Simulation summary

LaCoGe [P4/nmm, no. 129], double counting: fixed, bands: pbesol, kelvin: 600 by PBEsol+DMFT at 600 K with a fixed double counting → DMFT magnetic-ion character of the band-edge states (lesser of the two edge values, 0 if there is no gap or a broad band defines it) 0.00 %, electronic heat capacity coefficient by DMFT 20.4 mJ/(mol K²)
(110)-oriented Ta4Mn surface [I4/m, no. 87], t_film = 5.1 Å by PBEsol+DMFT → electronic specific heat coefficient Cel/T 16.580 mJ/(mol K²)
Hf5VSi4 [P4/m, no. 83] by r2SCAN → convex hull distance ΔE_hull 30 meV/atom, cohesive energy (E_coh) 6.31 eV per atom, DOS at the Fermi level 0.39 per eV per atom, band value of the electronic specific heat coefficient 9.1 mJ/(mol K²), density ρ 10.15 g cm⁻³, energy of formation including the spin-orbit interaction -0.801 eV per atom
Y4Ni3Ge [Pmm2] by r2SCAN → convex hull distance ΔE_hull 39 meV/atom, cohesive energy (E_coh) 4.82 eV per atom, DOS at the Fermi level 0.72 per eV per atom, band value of the electronic specific heat coefficient 13.52 mJ/(mol K²), density ρ 5.99 g cm⁻³
non-crystalline 79.5ZnO-20.5In2O3 (mol%) by r2SCAN+rVV10 (remark: a learned potential made the glass) → phonon contribution to the entropy at room temperature 2.83 k_B per atom, zero-point energy 57.7 meV/atom
PtPd [Pmmn, no. 59] by PBEsol → lowest ω_opt(Γ) (< 0 if imaginary) 86.51 cm⁻¹, orientation-averaged linear thermal expansion coefficient αL(300 K) 9.076 10⁻⁶/K, overall Grueneisen parameter (T = 300 K) 2.377, isobaric heat capacity at room temperature 51.30 J/(mol K), S at 298.15 K 76.16 J/(mol K)
Ti3Mo3Ge2Si [P-62m, no. 189], [0001] axis strained uniaxially by -1% by PBEsol+DMFT → electronic specific heat coefficient Cel/T 20.250 mJ/(mol K²)
Ni5AuZn4 [P4/mmm, no. 123] by r2SCAN → convex hull distance ΔE_hull 35 meV/atom, cohesive energy (E_coh) 3.43 eV per atom, DOS at the Fermi level 0.53 per eV per atom, band value of the electronic specific heat coefficient 12.4 mJ/(mol K²), density ρ 10.38 g cm⁻³, energy of formation including the spin-orbit interaction -0.176 eV per atom
Mg4IrNiIn2 [P-6m2, no. 187] by PBEsol+DMFT → electronic specific heat coefficient Cel/T 11.072 mJ/(mol K²)
BaMn2Sb2 [I4/mmm, no. 139] by r2SCAN+rVV10 → heat capacity Cv at 50 K 57.5 J/(mol K), heat capacity Cv at 100 K 95.5 J/(mol K), heat capacity Cv at 200 K 116.0 J/(mol K), heat capacity Cv at 298 K 120.5 J/(mol K), heat capacity Cv at 600 K 123.5 J/(mol K), heat capacity Cv at 1000 K 124.5 J/(mol K); vs expt.: heat capacity 127 J/(mol K) (tetragonal ThCr2Si2-type, 300 K, PPMS calorimetry)
ordered Hf0.5Ti0.5N [I4_1/amd, no. 141] by r2SCAN → convex hull distance ΔE_hull 39 meV/atom, cohesive energy (E_coh) 7.05 eV per atom, DOS at the Fermi level 0.38 per eV per atom, band value of the electronic specific heat coefficient 1.80 mJ/(mol K²), density ρ 9.91 g cm⁻³, energy of formation including the spin-orbit interaction -1.889 eV per atom
SrCaPd5As2 [P4/mmm] by r2SCAN → convex hull distance ΔE_hull 44 meV/atom, cohesive energy (E_coh) 4.11 eV per atom, DOS at the Fermi level 0.38 per eV per atom, band value of the electronic specific heat coefficient 8.10 mJ/(mol K²), density ρ 7.92 g cm⁻³
orthorhombic SrSnO3 [Pnma, no. 62] by r2SCAN → vibrational contribution to the entropy at 50 K 7.0 J/(mol K), vibrational contribution to the entropy at 100 K 29.0 J/(mol K), vibrational contribution to the entropy at 200 K 75.0 J/(mol K), vibrational contribution to the entropy at 298 K 112.0 J/(mol K), vibrational contribution to the entropy at 600 K 189.0 J/(mol K), vibrational contribution to the entropy at 1000 K 250.5 J/(mol K)
CsCl-type LaMg by r2SCAN with the coupling to phonons → Sommerfeld coefficient γ (r2SCAN, SOC-corrected where applicable) 8.70 mJ/(mol K²); vs expt.: Sommerfeld coefficient 6.8 mJ/(mol K²) (specific heat)
LiNbO3-type FeScO3 by r2SCAN+U → vibrational contribution to the entropy at 50 K 2.5 J/(mol K), vibrational contribution to the entropy at 100 K 14.5 J/(mol K), vibrational contribution to the entropy at 200 K 50.5 J/(mol K), vibrational contribution to the entropy at 298 K 84.5 J/(mol K), vibrational contribution to the entropy at 600 K 159.5 J/(mol K), vibrational contribution to the entropy at 1000 K 220.5 J/(mol K)
ordered Ge0.75Si0.25 [R3m, no. 160] by PBEsol → S at 298.15 K 28.60 J/(mol K)
Ba3PdAs4 [Immm, no. 71] by r2SCAN+rVV10 → convex hull distance ΔE_hull 67 meV/atom, cohesive energy (E_coh) 3.99 eV per atom, DOS at the Fermi level 0.22 per eV per atom, band value of the electronic specific heat coefficient 4.16 mJ/(mol K²), density ρ 5.63 g cm⁻³
TiRhIr2 [P4/mmm] by r2SCAN → convex hull distance ΔE_hull 0.0 meV/atom, cohesive energy (E_coh) 6.84 eV per atom, DOS at the Fermi level 0.69 per eV per atom, band value of the electronic specific heat coefficient 6.52 mJ/(mol K²), density ρ 15.69 g cm⁻³, energy of formation including the spin-orbit interaction -0.751 eV per atom
Mg2HgCdS4 [I-42m, no. 121] by r2SCAN → vibrational contribution to the entropy at 50 K 42.4 J/(mol K), vibrational contribution to the entropy at 100 K 96.8 J/(mol K), vibrational contribution to the entropy at 200 K 191.2 J/(mol K), vibrational contribution to the entropy at 298 K 260.0 J/(mol K), vibrational contribution to the entropy at 600 K 392.0 J/(mol K), vibrational contribution to the entropy at 1000 K 492.8 J/(mol K)
MgCo5 [P-62m] by PBEsol+DMFT → electronic specific heat coefficient Cel/T 90.06 mJ/(mol K²)
La2Au4ZnGa3 [P-4m2] by r2SCAN → convex hull distance ΔE_hull 0.0 meV/atom, cohesive energy (E_coh) 3.88 eV per atom, DOS at the Fermi level 0.53 per eV per atom, band value of the electronic specific heat coefficient 12.5 mJ/(mol K²), density ρ 10.71 g cm⁻³, energy of formation including the spin-orbit interaction -0.754 eV per atom
La5Sc [P-62m, no. 189] by r2SCAN → convex hull distance ΔE_hull 48 meV/atom, cohesive energy (E_coh) 3.90 eV per atom, DOS at the Fermi level 1.83 per eV per atom, band value of the electronic specific heat coefficient 25.80 mJ/(mol K²), density ρ 5.74 g cm⁻³
RbSn4S8 [C2/m, no. 12] by r2SCAN+rVV10 → vibrational contribution to the entropy at 50 K 58 J/(mol K), vibrational contribution to the entropy at 100 K 153 J/(mol K), vibrational contribution to the entropy at 200 K 317 J/(mol K), vibrational contribution to the entropy at 298 K 433 J/(mol K), vibrational contribution to the entropy at 600 K 650 J/(mol K), vibrational contribution to the entropy at 1000 K 814 J/(mol K)
LaAgZnAl [F-43m, no. 216] by r2SCAN → convex hull distance ΔE_hull 124 meV/atom, cohesive energy (E_coh) 3.27 eV per atom, DOS at the Fermi level 0.35 per eV per atom, band value of the electronic specific heat coefficient 3.32 mJ/(mol K²), density ρ 6.64 g cm⁻³
Mg2Ag5Ga2 [C2/c] by r2SCAN → convex hull distance ΔE_hull 50 meV/atom, cohesive energy (E_coh) 2.67 eV per atom, DOS at the Fermi level 0.27 per eV per atom, band value of the electronic specific heat coefficient 5.67 mJ/(mol K²), density ρ 7.51 g cm⁻³
Ca2Pd4AuSn3 [P-4m2] by r2SCAN → convex hull distance ΔE_hull 63 meV/atom, cohesive energy (E_coh) 4.03 eV per atom, DOS at the Fermi level 0.48 per eV per atom, band value of the electronic specific heat coefficient 11.2 mJ/(mol K²), density ρ 8.19 g cm⁻³, energy of formation including the spin-orbit interaction -0.652 eV per atom
Hf2N2S [P-3m1, no. 164] by r2SCAN → lowest ω_opt(Γ) (< 0 if imaginary) 122.5 cm⁻¹, orientation-averaged linear thermal expansion coefficient αL(300 K) 6.579 10⁻⁶/K, basal-plane linear expansion coefficient α⊥ at room temperature 5.146 10⁻⁶/K, c-axis coefficient of thermal expansion (CTE) at room temperature 9.445 10⁻⁶/K, overall Grueneisen parameter (T = 300 K) 1.563, isobaric heat capacity at room temperature 98.15 J/(mol K)
solid CoGa by r2SCAN → volume change on formation from the elements -22.3 %, enthalpy of formation from the elements -35.4 kJ/mol, energy above competing phases -10.4 kJ/mol, modulus of elasticity in tension 153 GPa, bulk modulus of elasticity 185 GPa, shear modulus 56 GPa
TiPt3Au2 [Cmmm, no. 65] by PBEsol+DMFT → electronic specific heat coefficient Cel/T 6.966 mJ/(mol K²)
MoAlP [I4mm] by r2SCAN → convex hull distance ΔE_hull 84 meV/atom, cohesive energy (E_coh) 4.72 eV per atom, DOS at the Fermi level 0.08 per eV per atom, band value of the electronic specific heat coefficient 0.57 mJ/(mol K²), density ρ 6.15 g cm⁻³
MnAgZn [P4/nmm] by PBEsol+DMFT → electronic specific heat coefficient Cel/T 5.856 mJ/(mol K²)
CaY3Au4 [R-3m, no. 166] by r2SCAN → convex hull distance ΔE_hull 35 meV/atom, cohesive energy (E_coh) 4.41 eV per atom, DOS at the Fermi level 0.53 per eV per atom, band value of the electronic specific heat coefficient 10.00 mJ/(mol K²), density ρ 9.84 g cm⁻³, energy of formation including the spin-orbit interaction -0.921 eV per atom